Experimentally, CdZn3Se4 (alloy, F-43m) has a band gap of 2.46 eV (film, 15 K, photoluminescence). Within DD-r²SCANH, CdZn3Se4 (space group R3m) (at 3 GPa) is found to have a theoretical smallest direct gap of 2.427 eV. tetragonal TiHfGe(001) (space group I4/mmm) (14.7 Å slab) was studied in WC, where its density of states within about 0.2 eV of the Fermi level equals 0.918 states/eV per atom. monoclinic SiSSe (space group Cc) (at the lattice parameters of GeSSe) was studied in HSE12s, where its theoretical band gap equals 3.79 eV. Within r²SCAN shifted to the HSE06 gap, rhombohedral BiY₃Li₄Se₈ (space group R3̄m) is found to have a refractive index at 589 nm (across c) of 2.91 and a refractive index at 589 nm (along c) of 2.75. RbTmO2 (space group R-3m) was studied in r2SCAN, where its electron density of states mass equals 1.3 m_e, its effective density of conduction states at 300 K equals 3.7e+19 per cm³, its distance to the next conduction band equals 2.66 eV, its hole mass equals 2.0 m_e, its hole density of states mass equals 6.7 m_e and its effective density of valence states at 300 K equals 4.4e+20 per cm³. GaS on GaTe was studied in r²SCAN+rVV10, where its binding energy equals 11.88 meV/Å², its spacing equals 3.719 Å and its interface dipole equals -0.028 eV. Within r2SCAN, cubic Co₂LaSr₃H₁₂ (space group Pn3̄m) is found to have an energy of formation of -0.57 eV/atom. Within r²SCAN+rVV10, monoclinic Ba₂GeTe₃ (space group C2/c) is found to have an energy above hull of 134 meV/atom, a cohesive energy of 3.99 eV/atom, a density of 5.22 g/cm³ and a formation energy with spin-orbit coupling of -1.313 eV/atom. Within HSE06, ilmenite magnesium metastannate is found to have a theoretical least direct gap of 4.73 eV. orthorhombic AgZr₃C (space group Cmcm) was studied in r2SCAN, where its plasma frequency equals 2.81 eV, its rms Fermi velocity equals 3.03 ×10⁵ m/s, its resistivity times mean free path equals 20.1 ×10⁻¹⁶ Ω m², its lowest plasma frequency equals 2.58 eV, its highest plasma frequency equals 3.19 eV and its resistivity times mean free path along best axis equals 16.7 ×10⁻¹⁶ Ω m². orthorhombic Au₂Pd₅Mn (space group Pbam) was studied in r²SCAN with spin–orbit coupling, where its orbital moments (spins along c, Au) equals 0.008 μB and its orbital moments (spins along b, Au) equals 0.008 μB. monoclinic Rb₃FeP₂O₈ (space group C2/m) was studied in r²SCAN+U, where its theoretical band gap equals 2.33 eV. Cmcm AgCuS(110) on Cmcm La3TaO7(100), fit 3 was studied in r²SCAN+rVV10, where its work of separation equals 1.12 J/m², its shortest distance across equals 1.98 Å and its interface dipole equals 3.58 eV. Within r2SCAN, cubic OsY₂Li (space group Fm3̄m) is found to have an interband ε2 (3 eV) of 6.8 and an interband ε2 (5 eV) of 11. Within r2SCAN, cubic Zn₄P₆N₁₂S (space group I4̄3m) is found to have a theoretical band gap of 4.82 eV. orthorhombic Ga₂CuMg₃ (space group Pnma) was studied in r2SCAN, where its mean Bader basin volume (Mg) equals 7.2 Å³, its mean Bader basin volume (Cu) equals 20.9 Å³ and its mean Bader basin volume (Ga) equals 32.8 Å³. cubic InSrPbSbO₆ (space group F4̄3m) was studied in PBEsol (remark: without LO-TO splitting), where its top optical phonon equals 803 cm-1. orthorhombic InZn₂Mg₆ (space group Immm) was studied in r2SCAN, where its interband ε2 (0.5 eV) equals 140, its interband ε2 (0.75 eV) equals 95, its interband ε2 (1 eV) equals 68, its interband ε2 (1.25 eV) equals 49, its interband ε2 (1.5 eV) equals 39 and its interband ε2 (2 eV) equals 17. monoclinic K₂Hg₂SO₃Cl₄ (space group P2₁/m) was studied in r2SCAN, where its shear modulus equals 7.9 GPa, its Young's modulus equals 21.1 GPa, its Poisson ratio equals 0.34, its density equals 4.21 g/cm³, its hydrostatic bulk modulus equals 21.9 GPa and its universal anisotropy index equals 0.75. Within r2SCAN, a neutral Te vacancy (site 2 of 2) in CaMo6Te6 (space group P-6) (26-atom cell) is found to have a mean outward shift of the defect site's first shell of neighbours of 0.007 Å and a largest shift of a host atom of 0.223 Å. orthorhombic HgAg₂SiSe₄ (space group Pmn2₁) was studied in r2SCAN, where its hole mass (harmonic mean over directions) equals 0.707 m_e. rhombohedral In₄YCaO₈ (space group R3m) was studied in r2SCAN, where its energy of formation equals -2.28 eV/atom. Within r2SCAN, monoclinic Ga₄Fe₃ (space group C2/m) is found to have an electrons per atom (filled shells, Fe 3d) of 6.8, a band centre from the Fermi level (filled shells, Fe 3d) of -2.62 eV, an electrons per atom (filled shells, Ga 4s) of 1.1, a band centre from the Fermi level (filled shells, Ga 4s) of -6.79 eV, an electrons per atom (filled shells, Ga 4p) of 2.3 and a band centre from the Fermi level (filled shells, Ga 4p) of -4.11 eV. triclinic Nb₂BaF₁₂ (space group P1) was studied in r2SCAN, where its electronic permittivity equals 2.20, its ionic permittivity equals 4.26, its refractive index equals 1.48, its birefringence equals 0.025, its reflectance below the gap equals 0.038 and its electronic polarisability equals 16.8 Å³ per formula unit. trigonal Ga₂Co₂Ge (space group P3̄m1) was studied in r2SCAN, where its density of states within about 0.2 eV of the Fermi level equals 0.632 states/eV per atom. Within r²SCAN+rVV10, monoclinic thulium trinitrate (space group P2₁/c) is found to have a bulk modulus of 29 GPa. Na2CuF4 (space group P21/c) (+2.4% biaxial strain in the (010) plane) was studied in r2SCAN, where its theoretical band gap equals 1.63 eV. C2H3InO5 (space group I-42d) was studied in r²SCAN+rVV10, where its mean Bader basin volume (In) equals 12.0 Å³, its mean Bader basin volume (H) equals 4.4 Å³, its mean Bader basin volume (C) equals 6.3 Å³ and its mean Bader basin volume (O) equals 15.7 Å³. Within r²SCAN+rVV10, Pnma Sb2Se3(101) on P-3m1 CaZn2As2(10-11) is found to have a work of separation of 0.45 J/m², a shortest distance across of 2.52 Å and an interface dipole of 0.53 eV. Within r²SCAN+rVV10, amorphous B58Si24Y18 oxynitride with 43% N (remark: a learned potential made the glass) is found to have a mean Born charge (B) of 2.10 e, a mean Born charge (N) of -2.18 e, a mean Born charge (O) of -1.89 e, a mean Born charge (Si) of 3.27 e and a mean Born charge (Y) of 3.66 e. In the lab, TiCo2Si (Fm-3m) shows a saturation moment per atom of 0.49 μB (L2_1 Heusler, 5 K, SQUID magnetometry). Within r²SCAN+SOC, TiCo2Si (space group Fm-3m) is found to have a net moment of 0.50 μB/atom. hexagonal KRbSe₂ (space group P6̄2m) was studied in r²SCAN+rVV10, where its distance to the next valence band equals 0.00 eV.